DFT results

| Compound | Symmetry | System | Functional | Remark | Result | measured |
|---|---|---|---|---|---|---|
| SiO2 covered by Ta3Pb | - | - | r2SCAN with HSE06 band edges | a learned potential made the glass; doubtful | hole injection barrier 4.876 eV | - |
| TiCuAgF8 | P3m1, #156 | at p = 4 GPa | DFT-PBEsol | doubtful | DOS within ~0.4 eV of EF 0.562 states/eV per atom; largest atomic spin magnetic moment 0.282 μB | - |
| ScTlS2 | R-3m, #166 | - | DFT-HSE06 | - | theoretical E_gap 1.30 eV | ScTlS2 (P63/mmc): band gap 1.51 eV (optical) |
| SrInAlTe4(1 0 0) surface | P4/nbm, #125 | film 4.1 angstroms in thickness | DFT-r2SCAN | - | theoretical lowest direct bandgap 2.019 eV | - |
| NaMoO(P2O7) | P212121 | - | r2SCAN+U | - | VB1–VB2 splitting in the spin channel of the VBM 0.00 eV | - |
| Pd8Pt2In | C2/m, #12 | - | DFT-r2SCAN | - | bare Drude plasma energy 4.09 eV; smallest principal Drude plasma energy ħω_p 3.82 eV; first (lowest) plasmon energy 22.21 eV; −ε′/ε″ (633 nm) 0.84; absorptance averaged over the solar spectrum in the opaque limit 26 %; visible light transmittance of a 10 nm film 23 % | - |
| Lu3ZnAs3Te | I-43m, #217 | - | DFT-r2SCAN | - | D_calc 8.19 g/cm³; ΔE vs. competing phases 141 meV atom⁻¹; E_coh per atom 4.44 eV atom⁻¹; electronic DOS g(EF) 0.03 per eV per atom | - |
| VNiZn | Pmmn, #59 | - | DFT-r2SCAN | - | DOS(EF) 0.63 per eV per atom | - |
| ZrNbFe2Co2Ga2(1 1 2) surface | P-4m2, #115 | - | r2SCAN+rVV10 | - | surface energy 2.28 J m⁻² | - |
| AuInS | P21/c | interstitial Au, in the growth that favours it most | r2SCAN with HSE06 band edges | further charges may be stable | E_f(q = +3, EF = E_VBM) 0.81 eV; E_f(q = +2, EF = E_VBM) 0.60 eV; E_f(q = +1, EF = E_VBM) 0.36 eV; E_f(q = 0, EF = E_VBM) 1.73 eV | - |
| YBe2C4 | Cmcm, #63 | - | DFT-PBEsol | - | magnetization M 0.00 Bohr magnetons per atom | - |
| AuCu | Pmmn | - | vdW-DF3-opt1 | - | atomic volume 14.5 Å3/atom | AuCu (P4/mmm): volume 14.39 Å³/atom (diffraction) |
| Ni2Pd4Cu3 | C2/m, #12 | - | r2SCAN + spin-orbit coupling | - | spin magnetization 0.23 T | - |
| RuSb–ZnO (10-10) interface | - | - | DFT-r2SCAN | - | areal energy density of the interface 1.33 J m⁻² | - |
| LiZnPO4 | Pna2_1, #33 | - | DFT-r2SCAN | - | r.m.s. amplitude of vibration of lithium parallel to the a axis at 298 K 0.116 angstrom; r.m.s. amplitude of vibration of lithium parallel to the b axis at 298 K 0.111 angstrom; rms displacement of Li along c at 298 K 0.107 angstrom; r.m.s. amplitude of vibration of zinc parallel to the a axis at 298 K 0.096 angstrom; r.m.s. amplitude of vibration of zinc parallel to the b axis at 298 K 0.092 angstrom; rms displacement of Zn along c at 298 K 0.088 angstrom | - |
| AgInSeTe | R3m | +1.2% biaxial strain in the (0001) plane | MACE-MPA-0 (machine-learned potential) | - | atomic volume 32.6 Å3/atom | - |
| BaCu2Zn9 | I4_1/amd, #141 | - | DFT-r2SCAN | - | partial DOS of Ba 5d states at EF per eV and Ba atom 0.88; partial DOS of Cu 3d states at EF per eV and Cu atom 0.068; partial DOS of Zn 3d states at EF per eV and Zn atom 0.006 | - |
| Na2AgBr2Cl | I4/mmm, #139 | - | r2SCAN+rVV10 shifted to the HSE06 gap | - | lowest photon energy with direct absorption coefficient α_dir ≥ 1 μm⁻¹ 4.74 eV; theoretical absorption onset relative to the band gap 1.14 eV; lowest photon energy with direct absorption coefficient α_dir ≥ 10 μm⁻¹ 4.91 eV; coefficient of direct absorption for 589 nm light 0.00 per μm; η_max of an ideal 0.5 μm thick solar cell (direct transitions only) 0.0 % | - |
| RbAuO2 | Cmcm, #63 | CB electrons | HSE06 + spin-orbit coupling | - | maximum PF/τ at 300 K 14 ×10¹⁰ W/(m K² s); maximum PF/τ at 600 K 39 ×10¹⁰ W/(m K² s); maximum PF/τ at 900 K 53 ×10¹⁰ W/(m K² s) | - |
| a-Se-Ge (24 at.% Ge, balance Se) | - | - | r2SCAN+D3 | a learned potential made the glass | ΔE_form -0.128 eV atom⁻¹ | - |
| chalcopyrite ZnSnP2 | I-42d | - | DFT-r2SCAN | - | magnetization M 0.00 Bohr magnetons per atom | - |
| TiO2 | - | interstitial copper (Cu_i) diffusion, rutile, 1+ charge state | DFT-r2SCAN | this method missed its lab check | diffusion barrier along [0 0 1] 0.07 eV | - |
| LiLa2PdO6 | P2_1/c, #14 | - | DFT-r2SCAN | - | dNN(Pd–O) 1.97 angstrom; dNN(Li–O) 2.03 angstrom; dNN(La–O) 2.42 angstrom | - |
| ZrRuFePb | F-43m, #216 | - | optPBE-vdW | without LO-TO splitting | highest-frequency Γ mode without LO–TO splitting 196 cm-1 | - |
| Hf3SnO8 | P2, #3 | N_O center, on the 2e position, fractional coordinates 0.23, 0.92, 0.33 | DFT-HSE06 | - | (+/0) donor level above the valence band 1.28 eV; (+/0) donor level below the conduction band 4.23 eV; (0/-) acceptor level above the valence band 2.50 eV; (0/-) acceptor level below the conduction band 3.01 eV | - |
| C6H6CaCl2N2O | Pc, #7 | - | r2SCAN+rVV10 and r2SCAN | - | C44 10.6 GPa; C55 4.0 GPa; C66 3.6 GPa; C15 -0.2 GPa; C25 -1.9 GPa; C35 -3.0 GPa | - |
| YHf2Ir3 | P4/mmm, #123 | - | DFT-r2SCAN | - | average Y Bader charge 1.66 e; average Hf Bader charge 1.81 e; average Ir Bader charge -1.76 e | - |
| BaAg(CO3)2 | C2/c, #15 | - | DFT-r2SCAN | - | 2p-projected electron count per O site in the occupied bands 4.8; oxygen 2p band centre (filled states only, valence band top at zero) -3.40 eV | - |
| HfTiO4 | I41/a | F on O's site | r2SCAN with HSE06 band edges | further charges may be stable | zero-phonon line energy E_ZPL for capture of a hole by the defect with charge 0 3.79 eV; E_rel (h⁺ capture at q = 0) 0.87 eV; average phonon energy for hole capture in charge state 0 76 meV; lower bound to the Huang-Rhys S factor for hole capture at a centre in charge state 0 11.6; classical hole capture barrier (q = 0) 2.43 eV; PL peak position for radiative hole capture by the 0 charge state 2.91 eV | - |
| Sr4BiNTe | I4mm, #107 | CB electrons | HSE06 + spin-orbit coupling | - | peak relaxation-time-normalized power factor at 600 K with S at least 100 μV K⁻¹ in absolute value 7.5 ×10¹⁰ W/(m K² s); peak relaxation-time-normalized power factor at 900 K with S at least 100 μV K⁻¹ in absolute value 16 ×10¹⁰ W/(m K² s) | - |
| Cu2BeSnSe4 | I-4 | Al on Be's site, in the growth that favours it most | r2SCAN with HSE06 band edges | - | E_f(q = +1, EF = E_VBM) -0.31 eV; E_f(q = 0, EF = E_VBM) 0.88 eV | - |
| half-Heusler LaPdBi(1 1 0) surface | - | - | DFT-r2SCAN | - | surface energy 0.96 J m⁻² | - |